With LDA, we obtain for ZrTa2C3 [I4/mmm] a mean atomic volume of 11.3 A^3/atom.
Calculations on CsCl-type CdAg with LAK yield a mean atomic volume of 20.8 A^3/atom. Experimentally, it has a volume of 18.46 Å³/atom (diffraction).
With r²SCAN+rVV10, we obtain for AgTi2TaS6 [P3m1] a mean atomic volume of 19.0 A^3/atom.
Calculations on GeAsTe [P-3m1, trigonal] with r²SCAN+D4 yield a mean atomic volume of 25.9 A^3/atom.
With r²SCAN+D3(BJ), we obtain for MgGeN2 [P3m1, trigonal] (-0.75% equibiaxial strain in (0001)) a mean atomic volume of 11.7 A^3/atom.
Calculations on omega-Ti with PBEsol yield a mean atomic volume of 16.4 A^3/atom. In experiments on Ti (P63/mmc), the volume is 17.66 Å³/atom (diffraction).
Calculations on sellaite (MgF2) with PBE yield a mean atomic volume of 11.3 A^3/atom. In the lab, MgF2 (P42/mnm) shows a volume of 10.73 Å³/atom (diffraction).
Calculations on FeVSbO6 [P4_2nm, tetragonal] with r2SCAN yield a mean atomic volume of 10.6 A^3/atom.
With r²SCAN+rVV10, we obtain for RbSbO3 [Pn-3, cubic] a mean atomic volume of 15.3 A^3/atom.
With PBEsol, we obtain for B3 BeSe (external pressure of 6 GPa) a mean atomic volume of 15.9 A^3/atom.
With HSE06, we obtain for AuAsTe2 [P3m1, trigonal] a mean atomic volume of 27.8 A^3/atom.
With r2SCAN, we obtain for Ta2CP [P6_3/mmc, hexagonal] a mean atomic volume of 13.5 A^3/atom.
Calculations on TaNbSb2 [Imm2] with PET-MAD-S 1.6 (machine-learned potential) yield a mean atomic volume of 21.4 A^3/atom.
With r²SCAN+rVV10, we obtain for LaMgAuSb2 [P3m1, trigonal] a mean atomic volume of 27.6 A^3/atom.
With r2SCAN, we obtain for YFe2SiC [Cmcm, orthorhombic] (spin-restricted) a mean atomic volume of 12.9 A^3/atom.
Calculations on MnNiSb2 [P-3m1, trigonal] with r²SCAN+rVV10 yield a mean atomic volume of 19.0 A^3/atom.
Calculations on AlB2-type YB2 with MACE-MPA-0 (machine-learned potential) yield a mean atomic volume of 11.9 A^3/atom. When YB2 (P6/mmm) is measured, the volume is 11.98 Å³/atom (diffraction).
Calculations on zinc-blende TaN with PBE yield a mean atomic volume of 13.5 A^3/atom. Experimentally, TaN (P6/mmm) has a volume of 11.28 Å³/atom (diffraction).
Calculations on LaYAl2O6 [Pmn2_1, orthorhombic] with r2SCAN yield a mean atomic volume of 10.6 A^3/atom.
With r2SCAN, we obtain for Sc6Rh4Sn [P-6m2, hexagonal] a mean atomic volume of 19.0 A^3/atom.
Calculations on L10 AuCu with EAM (force field) yield a mean atomic volume of 14.4 A^3/atom. In experiments on it, the volume is 14.39 Å³/atom (diffraction).
Calculations on PtIn6Ge2O9 [Fm-3m, cubic] with r2SCAN yield a mean atomic volume of 14.3 A^3/atom. Experimentally, PtIn6Ge2O9 (Fm-3m) has a volume of 14.14 Å³/atom (293 K, diffraction).
With r2SCAN, we obtain for AgBiS2 [P3_121, trigonal] a mean atomic volume of 23.3 A^3/atom. Measurements on AgBiS2 (P-3m1) find a volume of 22.79 Å³/atom (diffraction).
Calculations on rock-salt MgSe [Fm-3m, cubic] with PBEsol yield a mean atomic volume of 20.2 A^3/atom.